Computed values

DFT-HSE06 run on rhombohedral Tl₆TeO₁₂ (R3̄, #148) finished: computed E_gap = 0.8 eV
DFT-r2SCAN run on monoclinic intermetallic AuCuAl₂ (P2/m, #10) finished: computed E_gap = 0.0 eV
GW (G₀W₀@LDA) run on B3 AlP, strained +2.4% in shear between [110] and [001] finished: computed E_gap = 2.3 eV [observed: unstrained AlP (F-43m): band gap 2.5 eV (300 K)]
DFT-HSE06 run on orthorhombic lithium magnesium nitride (LiMgN) (Pnma, #62) finished: computed E_gap = 3.5 eV [observed: LiMgN (alloy, Fm-3m): band gap 3.3 eV]
DFT-r2SCAN run on orthorhombic LuGeF₇ (P2₁2₁2₁, #19) finished: computed E_gap = 6.5 eV
vdW-DF-cx run on NbIr (P4/mmm) finished: computed E_gap = 0.0 eV [observed: NbIr (phase not stated): band gap 0 eV (a metal, no gap)]
r2SCAN+rVV10 run on ThTeS (P-62m) finished: computed E_gap = 0.3 eV
rSCAN run on TiAl (P4/nmm), -1.5% uniaxial strain along [100] finished: computed E_gap = 0.0 eV [observed: unstrained TiAl (phase not stated): band gap 0 eV (metallic, no gap)]
HSEsol run on tetragonal mercury hydride (HgH₂) (P4₂/mnm, #136) finished: computed E_gap = 2.3 eV
DFT-r2SCAN run on rhombohedral intermetallic K₄BaBi₂ (R3̄m, #166) finished: computed E_gap = 0.7 eV
DFT-HSE06 run on orthorhombic Ga₂PSCl (Pmn2₁, #31) finished: computed E_gap = 3.1 eV
DFT-HSE06 run on rhombohedral Ag₃AsSe₃ (R3c, #161) finished: computed E_gap = 1.3 eV
DFT-HSE06 run on CaLu2Po4 (Imma) finished: computed E_gap = 1.0 eV
WC run on half-Heusler LiZnP finished: computed E_gap = 1.2 eV [observed: band gap 2.04 eV (direct)]
PBE0 run on Ba3Mg2(CO3)4(C2O4) (P-1) finished: computed E_gap = 5.7 eV
DFT-HSE06 run on tetragonal gold gallium telluride (AuGaTe₂) (I4̄2m, #121) finished: computed E_gap = 1.2 eV
DFT-PBE run on zinc-blende GaAs (F4̄3m, #216), under 8 GPa pressure finished: computed E_gap = 0.9 eV [observed: GaAs (zincblende, F-43m) at ambient pressure: band gap 1.42 eV (300 K, spectroscopic ellipsometry)]
DFT-HSE06 run on rhombohedral lithium cerium oxide (Li₈CeO₆) (R3̄, #148) finished: computed E_gap = 4.6 eV
DFT-HSE06 run on zinc-blende InP, -2% [111] uniaxial strain finished: computed E_gap = 1.3 eV [observed: unstrained InP (cubic (-43m), F-43m): band gap 1.35 eV]
DFT-r2SCAN run on tetragonal yttrium aluminum germanide (Y₂AlGe₂) (P4/mbm, #127) finished: computed E_gap = 0.0 eV
DFT-r2SCAN run on KPt3In4 (P4/mmm) finished: computed E_gap = 0.0 eV
DFT-HSE06 run on rhombohedral SrTeO₃ (R3c, #161) finished: computed E_gap = 5.0 eV
DFT-r2SCAN run on C15 HfMo₂ finished: computed E_gap = 0.0 eV [observed: HfMo2 (hP24 (Ni2Mn type), P63/mmc): band gap 0 eV (a metal, no gap)]
DFT-HSE06 run on orthorhombic cesium palladium telluride (Cs₂PdTe₂) (Immm, #71) finished: computed E_gap = 1.3 eV
HSEsol run on cubic aluminum antimonide (AlSb) (F4̄3m, #216), strained +5.4% in shear between [001] and [110] finished: computed E_gap = 1.4 eV [observed: unstrained AlSb (zincblende, F-43m): band gap 1.63 eV]
PBE0 run on BaSrTi2O6 (P4/mmm), +1.5% uniaxial strain along [001] finished: computed E_gap = 3.8 eV [observed: Ba0.5Sr0.5TiO3 (alloy, Pm-3m): optical gap 3.2 eV (film, spin-coated at 8000 rpm on Si(100), annealed 850 C, reflectance Tauc plot)]
HSE06@PBE run on trigonal CaAlSiH (P3m1, #156), same cell size and shape as SrAlSiH finished: computed E_gap = 0.9 eV
DFT-HSE06 run on monoclinic magnesium tungsten oxide (MgWO₄) (C2/m, #12) finished: computed E_gap = 5.9 eV [observed: MgWO4 (P2/c): band gap 4.95 eV (77 K, excitation threshold of thermally stimulated luminescence)]
HSE06@PBE run on cubic BAs (F4̄3m, #216), +2.4% [001] uniaxial strain, lateral dimensions fixed finished: computed E_gap = 1.7 eV [observed: unstrained BAs (zincblende, F-43m): band gap 1.83 eV (single crystal, UV-Vis transmission)]
LDA (VWN) run on LaH (P63/mmc) finished: computed E_gap = 0.0 eV
r2SCAN+U+rVV10 run on monoclinic calcium iron oxide (Ca₂Fe₂O₅) (C2, #5) finished: computed E_gap = 3.0 eV
DFT-r2SCAN run on hexagonal magnesium iron nickel germanide (MgFe₂Ni₆Ge₄) (P6/mmm, #191) finished: computed E_gap = 0.0 eV